Simulation summary

| formula | space group | case | method | result | measured |
|---|---|---|---|---|---|
| TaNb₆Co₆ | No. 166 | - | r²SCAN | energy above the ground-state hull 34 meV atom⁻¹; cohesive energy of the solid 5.86 eV per atom; Fermi-level density of states 0.91 per eV per atom; bare linear specific-heat coefficient γb 27.8 mJ/(mol K²); crystal density 9.77 g/cm^3; formation energy E_f calculated with spin–orbit coupling (SOC) -0.101 eV per atom | - |
| triiron silicide (Fe₃Si) | No. 139 | - | r²SCAN | energy above the ground-state hull 20 meV atom⁻¹; cohesive energy of the solid 4.86 eV per atom; Fermi-level density of states 0.41 per eV per atom; bare linear specific-heat coefficient γb 3.84 mJ/(mol K²); crystal density 7.03 g/cm^3 | Fe3Si (Fm-3m): density = 7.191 g/cm³ (single crystal, 293 K) |
| clinoenstatite (magnesium metasilicate) (MgSiO3) | No. 14 | - | r²SCAN | equilibrium volume at 300 K 10.52 A^3/atom; density at 300 K 3.17 g/cm^3; static-lattice bulk modulus 113 GPa; bulk modulus of elasticity at 0 K 105 GPa; bulk modulus of elasticity at 300 K 101 GPa; heat capacity Cp at 300 K 81.5 J/(mol K) | volume = 10.41 Å³/atom (diffraction), density = 3.192 g/cm³ (monoclinic pyroxene (clinoenstatite)), bulk modulus = 111.1 GPa (single crystal, single-crystal X-ray diffraction under pressure), heat capacity = 81.9 J/(mol K) (clinoenstatite, 298 K) |
| Pt₂Co₃Cu₃ | No. 166 | 2 + 2 superlattice | PBEsol+DMFT | Sommerfeld coefficient γ 101.52 mJ/(mol K²) | - |
| YCu₃Ga₂ | No. 194 | - | r²SCAN | energy above the ground-state hull 51 meV atom⁻¹; cohesive energy of the solid 3.95 eV per atom; Fermi-level density of states 0.39 per eV per atom; bare linear specific-heat coefficient γb 5.58 mJ/(mol K²); crystal density 7.24 g/cm^3 | - |
| Nb₉Mn₄Ge | No. 140 | - | r²SCAN | cohesive energy of the solid 5.46 eV per atom; Fermi-level density of states 0.71 per eV per atom; bare linear specific-heat coefficient γb 23.4 mJ/(mol K²); crystal density 8.13 g/cm^3 | - |
| rubidium iodide (RbI) | No. 194 | - | GGA-PBEsol | entropy at 298.15 K 118.76 J/(mol K) | RbI (cubic, Fm-3m): standard entropy = 118 J/(mol K) (298 K) |
| BaLa₂Se₄ | No. 62 | - | r2SCAN+rVV10 | S_vib(50 K) 44.1 J/(mol K); S_vib(100 K) 121.8 J/(mol K); S_vib(200 K) 228.2 J/(mol K); S_vib(298 K) 295.4 J/(mol K); S_vib(600 K) 415.8 J/(mol K); S_vib(1000 K) 504.0 J/(mol K) | - |